- CsCd₄Sb₃ (Cmcm): r2SCAN+rVV10 E_f -0.3 eV/atom
- CaO (quicklime): DFT-r2SCAN calculated bandgap energy 4.2 eV; vs experiment: optical gap = 6.9 eV (at an unstated temperature)
- AgFeOF₂ (Imma): DFT-r2SCAN maximum on-site magnetic moment 3.74 μ_B, μ_0M_s 0.00 T, E(lowest non-FM order) − E(FM) -259 meV per magnetic atom
- V3O4 (I41md): r2SCAN+U maximum on-site magnetic moment 1.81 μ_B, μ_0M_s 0.00 T, E(lowest non-FM order) − E(FM) -68.4 meV per magnetic atom
- alpha-cristobalite silicon dioxide (P4₁2₁2), at 3 GPa: DFT-PBEsol calculated minimum direct band gap 5.710 eV; vs experiment: SiO2 (P42/mnm) at ambient pressure: optical gap = 8.75 eV (single crystal, 290 K, optical absorption threshold)
- Ca₄BiBr₅ (P2/m): r2SCAN+rVV10 E_f -2.0 eV/atom
- HfGeTe (P4/nmm): r2SCAN+rVV10 volume 21 A^3/atom; vs experiment: volume = 21.22 Å³/atom (diffraction)
- AlBNP (P3m1), +1% uniaxial strain along [11-20]: HSE06@PBE calculated bandgap energy 2.1 eV
- GaP (gallium(III) phosphide): DFT-PBEsol stiffness matrix element C44 67.30 GPa, Poisson's ratio (Hill) 0.241, Vickers hardness (empirical model) 8.004 GPa, speed of sound (longitudinal, polycrystalline) 6.115 km/s, polycrystalline transverse sound velocity 3.571 km/s, Debye temperature from elastic constants 433.6 K; vs experiment: C44 = 70.5 GPa (single crystal, 298 K), Poisson's ratio = 0.31 (single crystal), microindentation hardness = 9.2 GPa (300 K), longitudinal speed of sound = 6.32 km/s (298 K), transverse speed of sound = 3.75 km/s, Debye temperature = 446 K (sphalerite)
- NaB(OH)4 (P212121): r2SCAN+rVV10 D_calc 2.11 g/cm3, energy relative to competing phases 34 meV/atom, atomisation energy per atom 4.44 eV/atom; vs experiment: NaB(OH)4 (triclinic, P-1): density = 1.905 g/cm³ (298 K)
- Os2Be (I4/mcm): DFT-PBEsol D_calc 18.41 g/cm3, DOS(E_F) 0.74 per eV per atom
- hcp rhenium (P6₃/mmc), at 5 GPa: DFT-r2SCAN electronic density of states near the Fermi level (within about 0.2 eV) 0.734 states/eV per atom, direction-averaged Drude plasma frequency 7.781 eV, basal-plane Drude plasma energy ħω_p 7.119 eV, ħω_p,c 8.960 eV, ρ_0λ averaged over transport directions 5.993 10⁻¹⁶ Ω m², in-plane ρλ product 7.152 10⁻¹⁶ Ω m²
- TiTc₂Ga (Fm3̄m): DFT-r2SCAN shear modulus G 65 GPa, Young's modulus E 177 GPa
- HgZnS2 (P3m1): HSE06@PBE calculated bandgap energy 1.5 eV
- CaYCdTl (F4̄3m): DFT-r2SCAN D_calc 6.84 g/cm3, energy relative to competing phases 4 meV/atom, atomisation energy per atom 2.80 eV/atom, DOS(E_F) 0.39 per eV per atom
- Ba₂AcBiO₆ (P2₁/c): DFT-r2SCAN D_calc 7.58 g/cm3, energy relative to competing phases -44 meV/atom, atomisation energy per atom 5.25 eV/atom